{"compound": "perovskite RbUO3", "method": "r2SCAN+U", "formation enthalpy [eV atom⁻¹]": -3.2, "experiment": "formation enthalpy -1521 kJ/mol (298.15 K, solution calorimetry)"}
{"compound": "Mg3Ti2Al18", "space_group": "Fd-3m, cubic", "method": "r2SCAN", "formation enthalpy [eV atom⁻¹]": -0.2}
{"compound": "stannite Cu2BeSnS4", "method": "r2SCAN", "formation enthalpy [eV atom⁻¹]": -0.6}
{"compound": "Mg2ZnO3", "space_group": "R3m, rhombohedral", "method": "r2SCANh", "formation enthalpy [eV atom⁻¹]": -2.5}
{"compound": "SrIrO4", "space_group": "Pbcm, orthorhombic", "method": "r2SCAN", "formation enthalpy [eV atom⁻¹]": -1.6}
{"compound": "Nb3W2Mo3", "space_group": "P-1", "method": "PET-OMAD-S (machine-learned potential)", "formation enthalpy [eV atom⁻¹]": -0.1}
{"compound": "NaSrYCl6", "space_group": "P-31c, trigonal", "method": "r2SCAN+rVV10", "formation enthalpy [eV atom⁻¹]": -2.6}
{"compound": "dry ice (carbon dioxide)", "method": "r2SCAN+D3(BJ)", "formation enthalpy [eV atom⁻¹]": -1.4}
{"compound": "BaIn2O4", "space_group": "P21/c, monoclinic", "method": "optB88-vdW", "formation enthalpy [eV atom⁻¹]": -2.1}
{"compound": "Y2NiAu", "space_group": "Amm2, orthorhombic", "method": "r2SCAN", "formation enthalpy [eV atom⁻¹]": -0.6}
{"compound": "GaSb2BP4", "space_group": "Pm, monoclinic", "method": "LAK", "remark": "doubtful: it includes the strain energy of another functional's geometry", "formation enthalpy [eV atom⁻¹]": -0.1}
{"compound": "ScPd11Ag24", "space_group": "Cm, monoclinic", "system": "non-spin-polarized", "method": "r2SCAN", "formation enthalpy [eV atom⁻¹]": -0.1}
{"compound": "Sc2GaAl", "space_group": "Pmma, orthorhombic", "method": "MS2", "remark": "doubtful: it includes the strain energy of another functional's geometry", "formation enthalpy [eV atom⁻¹]": -0.5}
{"compound": "Rb4SSe", "space_group": "R-3m, rhombohedral", "method": "LDA", "remark": "doubtful: it includes the strain energy of another functional's geometry", "formation enthalpy [eV atom⁻¹]": -1.1}
{"compound": "Sc4AgInGa2", "space_group": "R-3m, rhombohedral", "method": "r2SCAN", "formation enthalpy [eV atom⁻¹]": -0.5}
{"compound": "CoTa2S6", "space_group": "R-3m, rhombohedral", "method": "r2SCAN+rVV10", "formation enthalpy [eV atom⁻¹]": -0.9}